Simulation summary

According to r²SCAN+rVV10, Y4SbSe2 (Cmcm) has a states at Fermi level with spin-orbit coupling of 0.55 per eV per atom.
According to PBEsol, Ca2CdO3 (Immm) (remark: without LO-TO splitting) has a highest zone-center phonon frequency of 410 cm⁻¹.
At the HSE06 level, Mn3Cr2Ti(PO4)6 (P1) shows a sizes of the largest moments within atomic spheres (Mn) of 4.11 μB and a sizes of the largest moments within atomic spheres (Cr) of 2.52 μB.
At the r2SCAN level, Ag2GeO3 (Cmc21) shows a formation energy of -0.94 eV per atom.
At the r2SCAN level, ScNiAl4 (Pmma) shows an absorption of a small sphere in water (400 to 700 nm) of 11 μm²/μm³ and an absorption of a small sphere in water (700 to 1350 nm) of 3.1 μm²/μm³.
In the lab, LaNi2Al3 (Cmcm) shows a volume of 17.06 Å³/atom (diffraction). At the r2SCAN level, LaNi2Al3 (P6/mmm) shows a volume of 16.8 Å³ per atom.
At the r²SCAN+rVV10 level, Ba5AuP (P2_1/m) shows an elastic constant (C11) of 21.5 GPa, an elastic constant (C12) of 4.7 GPa, an elastic constant (C13) of 8.9 GPa, an elastic constant (C22) of 34.0 GPa, an elastic constant (C23) of 9.1 GPa and an elastic constant (C33) of 20.9 GPa.
At the r2SCAN level, the (151) surface of Pd4Te (Fdd2) shows a surface energy of 1.05 J/m².
According to r²SCAN+U, FeRhNbO6 (P42nm) has a formation energy of -1.91 eV per atom.
According to r2SCAN, Sr3CaO4 (Cmmm) has a strongest infrared line of 198 cm-1, a strongest infrared line's intensity of 1175 km/mol, a total infrared intensity of 5183 km/mol and a highest polar longitudinal frequency of 496 cm-1.
At the r2SCAN level, Y6CoAs2 (Imm2) shows a plasma frequency of 1.27 eV, a rms Fermi velocity of 1.82 ×10⁵ m/s, a resistivity times mean free path of 61.6 ×10⁻¹⁶ Ω m², a lowest plasma frequency of 1.06 eV, a highest plasma frequency of 1.56 eV and a resistivity times mean free path along best axis of 41.1 ×10⁻¹⁶ Ω m².
According to r2SCAN, Y3PdCd3Ge2 (P-62m) has a field gradient Vzz (Cd) of -7.30 ×10²¹ V/m², a field gradient's asymmetry (Cd) of 0.54, a field gradient Vzz (Ge) of -8.39 ×10²¹ V/m², a field gradient's asymmetry (Ge) of 0.00, a quadrupole coupling size (Ge) of 39.8 MHz and a highest NQR line (Ge) of 6.63 MHz.
At the r²SCAN's bands fitted to HSE06's (with spin-orbit coupling) level, ordered In0.25Ga0.75Se (P6_3mc) shows a band gap of the bands used, in HSE06 with spin-orbit coupling of 1.65 eV.
According to r2SCAN, TiNbMo (P3m1) has a plasma energy (a) of 4.6 eV and a plasma energy (c) of 6.1 eV.
According to PBEsol, ScSbTe (P4/nmm) has a resistivity from phonons at 300 K (in the basal plane) of 14.05 μΩ cm, a resistivity from phonons at 300 K (along c) of 69.86 μΩ cm, an electron-phonon coupling constant λ of 0.340 and an electrons' mean free path at 300 K of 8.794 nm.
According to r2SCAN, HoPd2Si2 (I4/mmm) has a formation energy of -0.97 eV per atom.
According to HISS, AuNiF6 (P3) has a density of states within about 0.4 eV of the Fermi level of 0.131 states/eV per atom, a spin polarisation near the Fermi level of 98.11 % and a largest spin moment on one atom of 1.671 μB.
At the r²SCAN+rVV10 with HSE06 band edges level, Im-3m Cr(100) on R-3m Ba2NF(10-14) (remark: this method failed a lab check: a barrier's change between two metals on one substrate) shows an electron barrier of 0.03 eV and a hole barrier of 1.81 eV.
According to DD-RSH-CAM, a thulium-on-copper substitution in P-copper(I) tetrathiomolybdate (remark: further charges may be stable; 4f levels left out) has a transition level above valence band (+2/+1) of 0.74 eV, a transition level below conduction band (+2/+1) of 1.52 eV, a transition level above valence band (+1/0) of 1.65 eV and a transition level below conduction band (+1/0) of 0.62 eV.
According to HSE06, the (0 0 1) facet of lead sesquioxide (P2_1/c) (outermost layer Pb (out of PbO), subsurface O, O (out of PbO), Pb, O, O, Pb, PbO, O, O, PbO and Pb, from the bulk band edges) has a surface electron affinity of 3.90 eV.
According to r²SCAN+rVV10 shifted to the HSE06 gap, Pb2TeSe (R-3m) has a refractive index at long wavelengths of 4.39, an electronic permittivity of 19.3, a refractive index at 589 nm of 6.77, a birefringence at long wavelengths of 0.026, a birefringence at 589 nm of 0.242 and an onset of direct absorption at 1 per μm of 1.21 eV.
According to r²SCAN+rVV10 with HSE06 band edges, cubic PbSe(100)/cubic FeSi(100) has a valence offset (film less substrate) of 0.51 eV.
At the r²SCAN+rVV10 with HSE06 band edges level, tetragonal Sn(101) on top of InSe(0001) [P-6m2] (remark: this method failed a lab check: a barrier's change between two metals on one substrate) shows an electron barrier of -0.14 eV and a hole barrier of 1.24 eV.
At the HSE06 level, YScZnIn (P4_2/mmc) shows a calculated band gap of 0.00 eV.